DFT results

compound  symmetry  system  measured  theory  remark  result
c-BAs  -  electron transport  -  r²SCAN + spin-orbit coupling  -  highest power factor normalised by the relaxation time at 300 K 18 ×10¹⁰ W/(m K² s); highest power factor normalised by the relaxation time at 600 K 49 ×10¹⁰ W/(m K² s); highest power factor normalised by the relaxation time at 900 K 98 ×10¹⁰ W/(m K² s)
gallium telluride (Ga<sub>2</sub>Te<sub>5</sub>)  I4/m  -  Ga2Te5 (I4/m): smallest direct gap 1.36 eV (film, optical absorption corrected for scattering)  DD-r²SCANH+SOC  -  calculated bandgap energy 1.6 eV
hafnium titanium nitride (HfTi<sub>4</sub>N)  C2/c  -  -  r²SCAN  -  bulk elastic modulus 141 GPa
bismuth scandium oxide (BiScO<sub>4</sub>)  Cmmm  -  -  HSE06 + spin-orbit coupling  -  undoped electrical conductivity over relaxation time at 900 K 7.9e-05 ×10¹⁸ per Ω m s
BaSr<sub>2</sub>(AsO<sub>4</sub>)<sub>2</sub>  R-3m  -  -  r²SCAN shifted to the HSE06 gap  -  direct absorption onset at α = 1 μm⁻¹ 6.33 eV; calculated absorption onset relative to the band gap 0.23 eV; direct absorption onset at α = 10 μm⁻¹ 6.98 eV; 589 nm absorption coefficient due to k-conserving transitions 0.00 per μm; theoretical maximum power conversion efficiency of a 0.5 μm thick solar cell from direct absorption 0.0 %
calcium nickel rhodium boride (Ca<sub>2</sub>NiRh<sub>4</sub>B<sub>4</sub>)  Fmmm  -  -  r²SCAN  -  mean atomic volume 13 Å^3/atom
copper magnesium selenide (Cu<sub>2</sub>MgSe<sub>2</sub>)  P2<sub>1</sub>  -  -  r²SCAN  -  conduction-band density-of-states effective mass 0.22 mₑ; conduction-band effective DOS at 300 K 2.5e+18 cm⁻³; energy offset of the second conduction band from the first 0.82 eV; hole effective mass m<sub>p</sub>* 0.74 mₑ; m*<sub>DOS</sub>,h 3.2 mₑ; effective DOS N<sub>v</sub> (T = 300 K) 1.4e+20 cm⁻³
lead sulfide (PbS<sub>2</sub>)  P-3m1  -  -  HSE06+D3  -  formation energy per atom 0.0 eV atom⁻¹
SnPbGe<sub>7</sub>Si  Cm  -  -  HSE06  -  mean atomic volume 25 Å^3/atom
ytterbium indium selenide (YbIn<sub>2</sub>Se<sub>4</sub>)  Cccm  -  -  r²SCAN + spin-orbit coupling  The undoped crystal's own electrons and holes change the coefficient by 10 μV/K or more up to 10²¹ per cm³ at 300 K, up to 10²¹ at 600 K and up to 10²¹ at 900 K, and the second set's often at heavier doping and lower temperature too. Those values, of which some even have their sign reversed, hang on the overlap, and on giving electrons and holes the same relaxation time. r2SCAN can close a real gap. HSE06 gives these bands a gap of 0.88 eV; The holes are so heavy that they may hop rather than move in bands, which the calculation assumes  S<sub>a</sub> (undoped, 300 K) -99 uV/K; S<sub>a</sub> (undoped, 600 K) -75 uV/K; S<sub>a</sub> (undoped, 900 K) -74 uV/K; thermopower S (undoped, b direction, 300 K) -135 uV/K; thermopower S (undoped, b direction, 600 K) -110 uV/K; thermopower S (undoped, b direction, 900 K) -94 uV/K
calcium nickel oxide (CaNi<sub>2</sub>O<sub>4</sub>)  I4<sub>1</sub>/amd  -  -  r²SCAN+U  -  electric field gradient V<sub>zz</sub> at Ca -4.25 ×10²¹ V/m²; EFG asymmetry (Ca) 0.00; absolute value of eQV_zz/h at the calcium nucleus 4.19 MHz; highest ν<sub>NQR</sub>(Ca) 0.898 MHz; electric field gradient V<sub>zz</sub> at Ni -1.37 ×10²¹ V/m²; EFG asymmetry (Ni) 0.91
Nb3N2  R-3c  -  -  r²SCAN+rVV10  -  mean atomic volume 12 Å^3/atom
Ti<sub>4</sub>InSbN<sub>2</sub>  P-6m2  -  -  r²SCAN  -  Re ε<sub>r</sub> at 633 nm wavelength -1.4; dielectric loss factor ε″ at 633 nm wavelength 19
yttrium zirconium nitride (YZr<sub>2</sub>N<sub>3</sub>)  I4/mmm  Fe<sub>i</sub> center  -  r²SCAN  -  binding energy E<sub>b</sub> of one inserted Fe atom -5.52 eV; volume occupied by a single inserted Fe atom 15.4 Å³; Δμ<sub>tot</sub> of the cell upon incorporation of a single Fe atom 0.00 μ_B
TaRuP  F-43m  -  -  PBEsol  -  bulk elastic modulus 224 GPa
CoPt(001) (P4/mmm)/NbGa<sub>3</sub>(001) (I4/mmm) interface  -  -  -  r²SCAN+rVV10  -  interfacial work of separation 4.52 J m⁻²; smallest cross-interface atomic separation 2.53 Å; ΔΦ (film relative to the substrate) 0.0738 eV